(SeCl3)(SeO3Cl) (P3)
functional: r²SCAN+D4
mass density: 2.41 g/cm3

Tl₄Ta₂Se₁₁ (P1̄)
functional: r²SCAN+rVV10
mass density: 7.11 g/cm3
E_hull (compound itself excluded from the hull): -18 meV atom⁻¹
atomization energy per atom: 3.84 eV/atom

TiTaH₄ (I4₁/amd)
functional: r²SCAN
mass density: 8.73 g/cm3
E_hull (compound itself excluded from the hull): 1 meV atom⁻¹
atomization energy per atom: 4.01 eV/atom
electronic DOS g(E_F): 0.30 per eV per atom

chalcopyrite ZnSiAs2 (I-42d)
functional: PBEsol
mass density: 4.721 g/cm3
mean NN distance: 2.388 Å
lattice constant a: 5.596 Å
c: 10.93 Å
average distance from the Si site to its 4 nearest neighbors: 2.371 Å
experimental value: density 4.7 g/cm³ (chalcopyrite), a = 5.61, c = 10.88 Å

TaAu₂ (Immm)
functional: r²SCAN
mass density: 18.57 g/cm3
E_hull (compound itself excluded from the hull): 44 meV atom⁻¹
atomization energy per atom: 4.99 eV/atom
electronic DOS g(E_F): 0.33 per eV per atom

CaPb₃Se₄ (Pm3̄m)
functional: PBEsol
mass density: 7.301 g/cm3
mean NN distance: 3.029 Å
lattice constant a: 6.058 Å
average distance d_avg from Ca to the 6 nearest atoms: 3.029 Å
average distance d_avg from Pb to the 6 nearest atoms: 3.029 Å

HgPSe₂S (P1̄)
functional: rev-vdW-DF2
mass density: 5.66 g/cm3
E_hull (compound itself excluded from the hull): 14 meV atom⁻¹

(C₂H₅N₂S₂)(SCN) (P1)
functional: r²SCAN+D4
mass density: 1.41 g/cm3

RbAg₃S₂ (P3̄m1)
functional: r²SCAN
mass density: 4.52 g/cm3
E_hull (compound itself excluded from the hull): 3 meV atom⁻¹
atomization energy per atom: 3.04 eV/atom

Pd2PtCdPb2 (Cmmm), no spin
functional: r²SCAN
mass density: 11.93 g/cm3
atomization energy per atom: 3.70 eV/atom
electronic DOS g(E_F): 0.45 per eV per atom

AsTeI (P3m1)
functional: r²SCAN+rVV10
mass density: 5.71 g/cm3
E_hull (compound itself excluded from the hull): -30 meV atom⁻¹
atomization energy per atom: 2.46 eV/atom

Cu2Cd Laves phase (P63/mmc)
functional: r²SCAN
mass density: 9.29 g/cm3
electronic DOS g(E_F): 0.34 per eV per atom

europium(II) fluoride (EuF₂) (P6̄2m)
functional: r²SCAN
mass density: 7.22 g/cm3
E_hull (compound itself excluded from the hull): 10 meV atom⁻¹
atomization energy per atom: 5.39 eV/atom
experimental value: EuF2 (cubic, Fm-3m): density 6.5 g/cm³

Na₄PuO₅ (I4/m)
functional: r²SCAN
mass density: 5.39 g/cm3
atomization energy per atom: 4.44 eV/atom

La₃Sn (Pm3̄n)
functional: r²SCAN+rVV10
mass density: 6.75 g/cm3
E_hull (compound itself excluded from the hull): 99 meV atom⁻¹
atomization energy per atom: 4.52 eV/atom
electronic DOS g(E_F): 0.82 per eV per atom

antiperovskite Sc₃BIn
functional: PBEsol
mass density: 4.335 g/cm3
mean NN distance: 2.511 Å
lattice constant a: 4.638 Å
average distance from the In site to its 12 nearest neighbors: 3.280 Å
experimental value: a = 4.56 Å (diffraction)